Computed values

copper disulfide/aluminum phosphide (110) Schottky contact / r2SCAN with HSE06 band edges (remark: this method failed its lab check) / ΦBn 0.05 eV / ΦBp 2.21 eV
gold (001)/scandium oxide (110) interface / r2SCAN+rVV10 (remark: this method failed a lab check: a work of adhesion's change between two substrates) / work of separation W_sep 0.930 J/m^2 / metal–substrate work of adhesion Wa (not exceeding 2σ_metal) 0.930 J/m^2 / contact angle θ 109 degrees
AlMnFrF6 (#74) / r2SCAN+U / aluminum electric field gradient (Vzz) 1.46 ×10²¹ V/m² / EFG asymmetry parameter η at the Al site 0.05 / unsigned quadrupole coupling constant (QCC) of Al 5.17 MHz / highest NQR transition frequency for Al 1.55 MHz
C16H13BrN2O5Pd (#2) / r2SCAN+rVV10 / E above hull 300 meV per atom / cohesive energy 5.05 eV atom⁻¹ / mass per unit volume 2.11 g/cm³
W2Ta2Na3RbO12 (#166) / r²SCAN / V/N 12.2 Å³/atom
GaLa3N (#74) / r2SCAN+rVV10 / reflectance dip wavelength 520 nm / R_min at the reflectivity dip 50 %
U2SrRb2S7 (#139) / r2SCAN+rVV10 / electron effective mass mn* (density of states) 11 m_0 / Nc at 300 K 9.1e+20 per cm³ / ΔE to next CB (same spin) 0.00 eV / density-of-states mass md* for holes 26 m_0 / valence band effective density of states Nv at 300 K 3.3e+21 per cm³ / E(VB) − E(VB−1) in the spin channel of the valence-band maximum 0.00 eV
CH on MoSe2 / HSE06 with r2SCAN's spin-orbit shift / theoretical Eg(bottom layer) 1.79 eV / theoretical Eg(top layer) 4.32 eV
MgSHI (#186) / HSE06 / theoretical minimum vertical gap between the valence and conduction bands 4.41 eV / theoretical energy gap including spin-orbit interaction 3.93 eV / theoretical direct band gap with SOC 4.03 eV
GaSF (#156), at 1 GPa / QSGW / theoretical min. direct gap 6.178 eV
Ga4Ba (#139) / r²SCAN / bare conduction-electron plasma energy Ep 4.80 eV / minimum unscreened plasma energy over polarizations 3.56 eV / ħω of the lowest plasmon 12.13 eV / absorptance averaged over the solar spectrum in the opaque limit 38 % / visible light transmittance of a 10 nm film 17 % / width of the hyperbolic frequency range 0.00 eV
ZnNi5 (Cmmm), on the lattice of MgNi5 / HSE06 / theoretical VBM–CBM gap 0.00 eV
WYN3 (#161), at 600 K / r²SCAN / frequency at 50% cumulative lattice thermal conductivity 69 cm-1 / frequency at 90% cumulative lattice thermal conductivity 297 cm-1
ZnCd3S3Te (#156) / r²SCAN / lowest ω_opt(Γ) (< 0 if imaginary) 23.50 cm-1
SrAl2 (P4/nmm) / r²SCAN / CIELAB lightness 83 / redness (a*) -2 / yellowness (b*) 3 / C* value in CIELAB color space 4
SrNiF6 (R-3m), at 8 GPa / r²SCAN / V/N 11.0 Å³/atom; vs observed: SrNiF6 (R-3m) at ambient pressure: volume 12.02 Å³/atom (diffraction)
CuIr3Y2 (#166) / PBEsol / lowest ω_opt(Γ) (< 0 if imaginary) 61.45 cm-1 / e-ph resistivity at 300 K (I ∥ ab) 38.05 micro-ohm cm / ρc (phonon-limited, 300 K) 36.54 micro-ohm cm / λ 0.510 / electronic mean free path at T = 300 K 3.424 nm
rhombohedral iridium trifluoride (10-11) with a cubic MgAu (110) overlayer / r2SCAN+rVV10 (remark: this method failed a lab check: work of separation) / work of separation W_sep 3.00 J/m^2
SnKPS4 (#14), v(S) defect, site 4e at 0.13 0.08 0.93 / HSE06 (remark: further charges may be stable) / (0/2+) defect level above the top of the valence band 0.63 eV / (0/2+) defect level below the bottom of the conduction band 1.93 eV
VPuKO5 (#15) / r²SCAN / theoretical minimum vertical gap between the valence and conduction bands 0.86 eV / theoretical energy gap including spin-orbit interaction 0.73 eV
cubic Laves phase Mo2Hf / r2SCAN+D3 / enthalpy of formation -0.16 eV atom⁻¹; vs observed: formation enthalpy -19.2 kJ/mol (powder, high-temperature direct synthesis calorimetry)
MoScBa2O6 (#139) / r2SCAN+U / maximum local spin magnetic moment μ_spin within a sphere 0.51 Bohr magnetons
RbNbTe2 (P63/mmc) / r²SCAN / mass per unit volume 6.06 g/cm³ / signed distance to the hull of all other phases (positive above) 108 meV per atom / cohesive energy 3.69 eV atom⁻¹
Fe3OF5 (C2/m) / r2SCAN+U and HSE06 / static dielectric constant 8.2